First-principles data

At the r²SCAN level, CoNi3 [Pmmm] shows a fractional change in magnetic moment per fractional change in volume of 0.57.

According to r²SCAN, CoGeTa [Pnma] has a magnitude of the Co quadrupole coupling constant of 20.1 MHz, a highest ν_NQR(Co) of 4.26 MHz, an electric field gradient (EFG) V_zz at germanium nuclei of 2.91 ×10²¹ V/m², a η of the EFG at Ge of 0.59, a magnitude of the Ge quadrupole coupling constant of 13.8 MHz and a highest ν_NQR(Ge) of 2.24 MHz.

According to r²SCAN, KO3Pt [R-3] has a single-crystal elastic constant C11 of 154 GPa, a single-crystal elastic constant C12 of 94.4 GPa, a single-crystal elastic constant C13 of 41.0 GPa, a single-crystal elastic constant C33 of 99.9 GPa, a single-crystal elastic constant C44 of 29.0 GPa and a single-crystal elastic constant C14 of 5.1 GPa.

At the r²SCAN+rVV10 level, Cl5O4Re2 [P1] shows an electron band mass of 14.00 m0.

At the r²SCAN level, AuLa2Pd2 [Cmmm] shows a reflectivity (450 nm) of 39 %, a reflectivity (550 nm) of 40 %, a reflectivity (633 nm) of 46 % and a reflectivity (650 nm) of 47 %.

At the HSE level, Cu3O4Sr [P4/mmm] shows a calculated band gap of 1.99 eV.

At the r²SCAN level, pyrite-type PtBi2 [Pa-3] shows a plasma frequency ω_p of 3.4 eV, a root mean square electron velocity on the Fermi surface of 0.64 ×10⁶ m/s, a N(E_F) for both spins of 0.28 per eV per atom, an electron–phonon mass-enhancement parameter λ of 0.23, an electron-phonon coupling parameter for transport of 0.22 and a phonon energy at which the cumulative transport electron-phonon coupling reaches half its total of 9.2 meV.

At the r²SCAN level, AlAuZr2 [I4/mmm] shows an electric field gradient (EFG) V_zz at zirconium nuclei of 0.91 ×10²¹ V/m², a η of the EFG at Zr of 0.00, a magnitude of the Zr quadrupole coupling constant of 3.89 MHz, a highest ν_NQR(Zr) of 1.17 MHz, an electric field gradient (EFG) V_zz at aluminum nuclei of -3.23 ×10²¹ V/m² and a η of the EFG at Al of 0.00.

According to r²SCAN, AuCu4Sb3Sr2 [P-4m2] has an electric field gradient (EFG) V_zz at strontium nuclei of 1.06 ×10²¹ V/m², a η of the EFG at Sr of 0.20, a magnitude of the Sr quadrupole coupling constant of 7.78 MHz and a highest ν_NQR(Sr) of 1.29 MHz.

According to r²SCAN+D3(BJ), In2Sb2Te3SSe2 [Pm] has a volumetric mass density of 5.375 g/cc, a mean NN distance of 2.643 Å, a lattice constant a of 6.577 Å, a unit-cell parameter b of 5.849 Å, a lattice parameter c of 8.457 Å and a conventional-cell β of 96.68 degrees.

According to r²SCAN, GeMnRu2 [Fm-3m] has an interband contribution to ε_2 at 3 eV of 21 and an interband contribution to ε_2 at 5 eV of 9.2.

According to PBEsol+D3(BJ)+SOC, Au3F2H4Li3 [Cm] (remark: doubtful) has a hole effective mass (harmonic mean over directions) of 0.246 m0.

According to r²SCAN, C40 Ge2Ta has a total magnetic moment per atom of 0.00 μB/atom.

According to r²SCAN+rVV10, HgI2O2Sr2 [C2/m] has a 5d orbital population per Hg atom (occupied states) of 9.7, a centre of gravity of the occupied Hg 5d states with respect to the top of the valence band of -5.92 eV, a 2p orbital population per O atom (occupied states) of 5.3, a centre of gravity of the occupied O 2p states with respect to the top of the valence band of -1.76 eV, a 5p orbital population per I atom (occupied states) of 5.7 and a centre of gravity of the occupied I 5p states with respect to the top of the valence band of -1.51 eV.

At the MS-B86bl level, Cr substituting for Pt in A15 Nb3Pt [Pm-3n] (1 in 8) shows a near-Fermi-level density of states (DOS, window half-width ≈ 0.4 eV) of 0.958 states/eV per atom.

At the r²SCAN level, CaSn3 [Pm-3m] shows a bare intraband plasma frequency ħω_p of 5.16 eV, a lowest plasmon excitation energy of 13.42 eV, a plasmonic quality factor −ε_1/ε_2 at 633 nm of 1.6, a total solar absorptance of an opaque surface of 17 %, a luminous transmittance of a 10 nm thick film of 18 % and an avg. Im ε_inter for λ from 800 to 2500 nm of 95.

According to r²SCAN+rVV10, ordered GeTe0.75Se0.25 [R3m] has a modulus of rigidity of 26.4 GPa, an E-modulus of 64.2 GPa, a Poisson ratio of 0.22, a volumetric mass density of 5.92 g/cc, a bulk modulus under hydrostatic loading of 34.2 GPa and a universal elastic anisotropy (A_U) of 3.1.

At the r²SCAN+rVV10 level, LaMn4Se8 [R-3m] shows a site-resolved magnetic moment (La) of 0.09 μ_B.

According to LAK, CdGeO6Te [P312] has an electron band mass of 0.28 m0.

According to r²SCAN and r²SCAN+rVV10, Se4Tl3V [I-43m] (remark: signs depend on the cell's orientation) has a r41^el of -1.33 pm/V.

According to GGA-PBEsol, CoCuGaPd5S2 [C222] has an average volume per atom of 13.9 A^3/atom.

At the r²SCAN level, In5Mn7Ta8 [P-4m2] shows a total magnetic moment per atom of 0.00 μB/atom.

According to GGA-PBEsol, CoNi4Pd [Pm] has an enthalpy of formation of 0.05 eV per atom.

According to r²SCAN, Mn_Cu in BaCuSi [P-6m2] (1 out of 12) has a near-Fermi-level density of states (DOS, window half-width ≈ 0.4 eV) of 0.674 states/eV per atom, an electron spin polarization in an energy window around E_F of 6.27 %, a net spin magnetization integrated over the cell of 4.531 μ_B and a largest single-site spin moment (m_max) of 4.021 μ_B.

According to r²SCAN+rVV10, GaAs (110) deposited on AlP (110) has a work of separation (WoS) of 1.99 J m⁻², a shortest distance across the interface of 2.36 Å and an interfacial dipole shift of 0.0159 eV.

At the r²SCAN+rVV10 level, Rb2YGaCl6 [R-3] shows an average volume per atom of 30.9 A^3/atom.

When GeMg2 (Fm-3m) is measured, the formation enthalpy is -115.2 kJ/mol (cubic, 298 K). At the MS2 level, antifluorite GeMg2 [Fm-3m] shows an enthalpy of formation of -0.27 eV per atom.

In the lab, MgO (Fm-3m) shows a volume of 9.44 Å³/atom (diffraction). According to GGA-PBEsol, rock-salt MgO has an average volume per atom of 9.4 A^3/atom.

At the r²SCAN level, Cu3Ga2Ni3 [Pmmm] ((010)-plane biaxial strain: +1.5%) shows an average volume per atom of 11.6 A^3/atom.

According to r²SCAN, Cl5Gd3O6Si2 [C2/m] has a 2p orbital population per O atom (occupied states) of 5.1, a centre of gravity of the occupied O 2p states with respect to the top of the valence band of -2.55 eV, a 3p orbital population per Cl atom (occupied states) of 5.5 and a centre of gravity of the occupied Cl 3p states with respect to the top of the valence band of -1.10 eV.

According to r²SCAN, Al4Ir3PtY2 [P-4m2] has a plasma frequency ω_p of 4.28 eV, a r.m.s. Fermi speed of 5.34 ×10⁵ m/s, a ρ·λ of 14.8 ×10⁻¹⁶ Ω m², a smallest principal plasma frequency of 3.84 eV, a largest intraband plasma frequency of 4.49 eV and a product of resistivity and electron mean free path along the most favourable axis of 12.7 ×10⁻¹⁶ Ω m².

At the r²SCAN level, MnP-type PRu shows an average frequency weighted by the Ru partial VDOS of 172 cm⁻¹ and an average frequency weighted by the P partial VDOS of 326 cm⁻¹.